Calculated properties

Within r²SCAN+rVV10, ScZrBr4F2 in Cmmm is found to have a ρ_calc of 4.11 g/cc, a decomposition energy (negative if stable) of 12 meV/atom and an E_coh of 4.77 eV per atom.
34 nm P-doped Si (4×10²⁰ cm⁻³) on B-doped Si (5×10¹⁸ cm⁻³) after annealing at 1250 °C for 0.001 s with 3 times the interstitial concentration was studied in VASP (r²SCAN) with the Fermi model, where its anneal-induced dopant drive-in equals 11.6 nm, its Rs equals 138 Ω/sq, its junction abruptness equals 1.57 nm/decade and its electrically active surface concentration equals 30.5 10¹⁹ cm⁻³.
Within DFT-PBEsol, ScB3N4 in P-43m is found to have a lowest optical phonon frequency at Γ (imaginary shown as negative) of 315.5 cm⁻¹.
PdTe2 in P-3m1 (-0.8% biaxial strain in the (0001) plane) was studied in DFT-PBEsol, where its lowest optical phonon frequency at Γ (imaginary shown as negative) equals 79.26 cm⁻¹, its basal-plane ρe-ph at room temperature equals 16.70 μΩ·cm, its phonon-limited electrical resistivity ρc at room temperature equals 19.76 μΩ·cm, its electron-phonon interaction constant lambda equals 0.528 and its electron mean free path at room temperature equals 8.161 nm. As measured, unstrained PdTe2 (CdI2 type, P-3m1) has a resistivity of 60 μΩ cm (ceramic, 300 K, electrical resistivity). As measured, unstrained PdTe2 (P-3m1) has an electron–phonon coupling constant of 0.59 (polycrystal, by McMillan's formula, McMillan formula with mu* = 0.13). As measured, unstrained PdTe2 (hexagonal layered P-3m1) has a resistivity of 24 μΩ cm (single crystal, in the basal plane, 300 K, four-probe electrical resistivity).
Within a learned potential, Reuss's bound at 300 K, on a structure that the potential relaxed and DFT didn't, SnTa₂O₆ in C2/c is found to have a Reuss-averaged bulk modulus BR at room temperature (ML potential) of 119 GPa.
Within DFT-r2SCAN, Mg₂AlSi₂N₅ in Cc (without spin polarization) is found to have a ρ_calc of 3.17 g/cc and an E_coh of 5.40 eV per atom.
GdScS₃ in Pnma was studied in DFT-PBE, where its ρ_calc equals 4.57 g/cc, its decomposition energy (negative if stable) equals -1 meV/atom and its E_coh equals 5.42 eV per atom.
Within SevenNet-l3i5 (machine-learned potential), orthorhombic nickel germanide (100) in Pnma (film thickness 10.8 Å) is found to have a surface energy σ of 1.33 J m-2.
KMn₂P₂ in I4/mmm was studied in r²SCAN+rVV10, where its ΔEf equals -0.67 eV per atom.
zinc-blende boron nitride (at p = 20 GPa) was studied in non-SCC DFTB (tight binding), where its atomic volume equals 5.9 Å³ per atom. When BN (F-43m) at ambient pressure is measured, the volume is 5.91 Å³/atom (diffraction).
C40 NbSi2 in P6222 was studied in revTPSS (remark: doubtful: it includes the strain energy of another functional's geometry), where its ΔEf equals -0.70 eV per atom. In the lab, it shows a formation enthalpy of -32.1 kcal/mol (298 K).
Within DFT-PBE, GaBP₂ in P3m1 (+1% biaxial strain parallel to (0001)) is found to have a calculated energy band gap of 0.43 eV.
RbOH in R3m was studied in r²SCAN+rVV10, where its ρ_calc equals 3.42 g/cc, its decomposition energy (negative if stable) equals 60 meV/atom and its E_coh equals 3.40 eV per atom. Experiment gives RbOH (P21/m) a density of 3.202 g/cm³ (284 K).
Within DFT-PBEsol, CuAu-ordered In₀.₅Ga₀.₅Sb in P4̄m2 is found to have a lowest optical phonon frequency at Γ (imaginary shown as negative) of 41.99 cm⁻¹.
Within DFT-r2SCAN, potassium molybdate (K₂MoO₄) in I4̄2d is found to have a ρ_calc of 2.56 g/cc and an E_coh of 4.91 eV per atom. In experiments on K2MoO4 (monoclinic, C2/m), the density is 3.105 g/cm³ (X-ray powder diffraction).
CuGaSnSe₄ in I4̄ was studied in r²SCAN+rVV10, where its ρ_calc equals 5.49 g/cc, its decomposition energy (negative if stable) equals 12 meV/atom and its E_coh equals 3.56 eV per atom. Measurements on CuGaSnSe4 (tetragonal) find a density of 5.42 g/cm³ (calculated from X-ray cell).